Simulation summary

At the MACE-MPA-0 (machine-learned potential) level, rock-salt calcium monoselenide (6 GPa) shows a V/N of 24 Å³/atom.

At the GGA-PBE level, ordered Mg0.5Cd0.5Se in P3m1 shows a V/N of 28 Å³/atom.

At the r²SCAN level, SrTl2O2F4 in Ccce shows a V/N of 15 Å³/atom.

At the r2SCAN+rVV10 level, CsCd2Se3 in C2 shows a V/N of 33 Å³/atom.

Experiment gives SrZn5 (Pnma) a volume of 19.59 Å³/atom (diffraction). At the WC level, SrZn5 in P6/mmm shows a V/N of 17 Å³/atom.

Experimentally, unstrained InP (F-43m) has a volume of 25.27 Å³/atom (diffraction). At the GFN1-xTB (tight binding) level, indium monophosphide (InP) (biaxially strained by +1% in the (110) plane) shows a V/N of 27 Å³/atom.

At the GGA-PBEsol level, ordered Ta0.5Nb0.5Si in Fm-3m shows a V/N of 15 Å³/atom.

At the r²SCAN level, Fe2TiP in Fm-3m shows a V/N of 11 Å³/atom.

According to r2SCAN+rVV10, RhFeSi in P-3m1 has a V/N of 12 Å³/atom.

At the GGA-PBEsol level, ordered Sc0.8In0.2N in R-3m shows a V/N of 11 Å³/atom.

At the r²SCAN level, ZnCs2SiO4 in I-4 shows a V/N of 17 Å³/atom.

According to r²SCAN, SnAlMgLi5 in R3m (without spin polarization) has a V/N of 18 Å³/atom.

In experiments on GeTe (Fm-3m), the volume is 27.27 Å³/atom (diffraction). According to LDA, α-GeTe in R3m has a V/N of 26 Å³/atom.

According to r2SCAN+rVV10, PtPoO4 in P21/c has a V/N of 13 Å³/atom.

According to r2SCAN+rVV10, zirconium(I) iodide (ZrI) in R-3m has a V/N of 29 Å³/atom.

Experimentally, CuAlO2 (R-3m) has a volume of 10.04 Å³/atom (diffraction). According to r²SCAN, copper aluminum dioxide (CuAlO2) in I-4m2 has a V/N of 12 Å³/atom.

At the GGA-PBEsol level, TaSi in Pm-3m shows a V/N of 15 Å³/atom.

At the r²SCAN level, Sr3Cu2As2F2 in R-3m shows a V/N of 20 Å³/atom.

When MgTl (Pm-3m) is measured, the volume is 23.88 Å³/atom (diffraction). According to RPBE, B2 MgTl in Pm-3m has a V/N of 27 Å³/atom.

At the r²SCAN level, zinc disulfide (ZnS2) in Pa-3 shows a V/N of 18 Å³/atom.

According to r2SCAN+U+rVV10, Co2TeO6 in P4_2/mnm has a V/N of 10 Å³/atom.

In experiments on CuCsO2 (Cmcm), the volume is 21.59 Å³/atom (diffraction). At the HSE level, CuCsO2 in Cmcm shows a V/N of 22 Å³/atom.

At the r²SCAN level, NbTiN2 in P-6m2 shows a V/N of 10 Å³/atom.

According to r²SCAN, K4BeMnS4 in P42/mmc has a V/N of 25 Å³/atom.